Values from experiment

Researchers measured MnV2TeO7 (P-1, 22 atoms per cell, 295 K, diffraction) and found that its unit cell volume is 286.4 Å³.

When Co2ZrSn (Fm-3m, 16 atoms per cell, 298 K) is measured, the unit cell volume is 244 Å³.

When AmTe (NaCl type, Fm-3m, Z = 4, 298 K) is measured, the unit cell volume is 235.6 Å³.

Researchers measured C7H5BrO3 (P-1, 32 atoms per cell, 120 K, diffraction) and found that its unit cell volume is 363.6 Å³.